First-principles data

| crystal | space group | system | lab value | theory | result |
|---|---|---|---|---|---|
| CaAl<sub>4</sub>O<sub>7</sub>(100) [C2/c] deposited on Al<sub>2</sub>O<sub>3</sub>(100) [C2/m] | - | - | - | r²SCAN+rVV10 with HSE06 band edges | valence offset (film less substrate) -0.0228 eV; conduction offset (film less substrate) -0.781 eV |
| monoclinic SnZrF<sub>6</sub>(010) | P2/c, no. 13 | Sn termination above 2 F | - | r²SCAN+rVV10 | tensile surface stress averaged over directions 0.7 N/m |
| trigonal Ga<sub>3</sub>Sr<sub>3</sub>Si<sub>2</sub>SbO<sub>14</sub> | P321, no. 150 | on the lattice of Ba3Ga3Si2SbO14 | - | GW (G0W0 from r²SCAN) | calculated smallest direct gap 5.796 eV; median energy of the optical transitions 12.87 eV |
| monoclinic GaCo<sub>4</sub>Sc<sub>4</sub> | C2/m, no. 12 | - | - | r2SCAN | field gradient Vzz (Ga) 11.3 ×10²¹ V/m²; field gradient's asymmetry (Ga) 0.77; quadrupole coupling size (Ga) 46.5 MHz; highest NQR line (Ga) 25.5 MHz |
| trigonal Rh<sub>3</sub>ZrHf<sub>2</sub> | P-3m1, no. 164 | - | - | r2SCAN | quadrupole coupling size (Zr) 13.1 MHz; highest NQR line (Zr) 3.92 MHz |
| Sc2Te3 | C2/m | - | - | r²SCAN+rVV10 | bulk over shear modulus 1.49; longitudinal sound speed 3.91 km/s; transverse sound speed 2.33 km/s; mean sound speed 2.58 km/s; Debye temperature 248 K; minimum lattice thermal conductivity 0.50 W/(m K) |
| tetragonal TaEuNaKO<sub>5</sub> | P4/nmm, no. 129 | - | - | r2SCAN | energy above hull 0.0 meV/atom; cohesive energy 5.74 eV/atom; density 5.95 g/cm³; formation energy with spin-orbit coupling -2.830 eV/atom |
| hexagonal ZnGaNi<sub>2</sub> | P6<sub>3</sub>/mmc, no. 194 | - | - | r2SCAN | phonon-limited resistivity at 300 K 10.8 μΩ cm |
| ceria (cerium(IV) oxide) | Fm-3m, no. 225 | +2% biaxial strain in the (001) plane | unstrained CeO2 (Fm-3m): volume = 13.19 Å³/atom (295 K, diffraction) | LAK | volume 14.2 Å³/atom |
| tetragonal Cu<sub>2</sub>ErSi<sub>2</sub> | I4/mmm, no. 139 | - | - | r2SCAN | mean Bader basin volume (Er) 15.2 Å³; mean Bader basin volume (Cu) 13.7 Å³; mean Bader basin volume (Si) 16.9 Å³ |
| cubic Rh<sub>2</sub>P (dirhodium phosphide) | Fm-3m, no. 225 | (331) surface | - | PBEsol | surface energy 2.06 J/m2 |
| cubic Ir<sub>2</sub>Lu | Fd-3m, no. 227 | - | - | r2SCAN | interband ε2 (3 eV) 14; interband ε2 (5 eV) 7.1 |